DFT results

With DFT-PBEsol, we obtain for In (I4/mmm) (+1.5% biaxial strain in the (100) plane) a volume of 26.0 Å³ per atom. As measured, unstrained In (I4/mmm) has a volume of 25.49 Å³/atom (diffraction).

With DFT-r2SCAN, we obtain for Sr2Cu2TeSeF2 (P4mm) a computed band gap of 1.68 eV.

Calculations on monoclinic La2YScS4 (P2/m) with DFT-r2SCAN (remark: metallic, and in good metals electrons carry most of the heat) yield a bulk over shear modulus of 1.97, a longitudinal sound speed of 5.52 km/s, a transverse sound speed of 3.04 km/s, a mean sound speed of 3.39 km/s, a Debye temperature of 358 K and a minimum lattice thermal conductivity of 0.81 W/(m K).

With r2SCAN+U shifted to the HSE06 gap, we obtain for trigonal Na5Cr(PO4)2F2 (P-3) a refractive index at long wavelengths of 1.56, an electronic permittivity of 2.42, a refractive index at 589 nm of 1.57, a birefringence at long wavelengths of 0.005, a birefringence at 589 nm of 0.006 and a Abbe number of 59.

With DFT-r2SCAN, we obtain for tetragonal Sr2ZrO3F2 (P4/nmm) a hole mass (harmonic mean over directions) of 1.597 m_e.

Calculations on the Hf5Ge3 (0001) (P63/mcm)/Ru (0001) (P63/mmc) interface with r2SCAN+rVV10 yield a work of separation of 4.20 J/m², a shortest distance across of 2.46 Å and a contact potential of -0.914 eV.

With r2SCAN with HSE06 band edges, we obtain for Cu on Sc's site in BaCuScS3 (Cmcm) a unpaired electrons (charge 0) of 2, a unpaired electrons (charge -1) of 1 and a unpaired electrons (charge -2) of 0.00.

Calculations on Ca4PuS5 (I4/mmm) with DFT-r2SCAN yield a sizes of spin moments (with spin-orbit coupling, Pu) of 4.92 μB.

Calculations on orthorhombic Ag3SnCl8 (C222) with r2SCAN+rVV10 yield a mean Bader charge (Ag) of 0.72 e, a mean Bader charge (Sn) of 2.12 e and a mean Bader charge (Cl) of -0.53 e.

With r2SCAN + spin-orbit coupling, we obtain for orthorhombic Y3Co4Ge4 (Immm) a spin magnetisation of 0.11 T.

Calculations on triclinic C4H8CuO6 (P-1) with r2SCAN+rVV10 shifted to the HSE06 gap yield a refractive index at long wavelengths of 1.57, an electronic permittivity of 2.47, a refractive index at 589 nm of 1.59, a birefringence at long wavelengths of 0.059, a birefringence at 589 nm of 0.057 and a Abbe number of 43.

Calculations on the (10-10) surface of SrLaZn2Si2 (P-3m1) (ending in ZnSi over SrLa) with DFT-r2SCAN yield a surface energy of 1.54 J/m².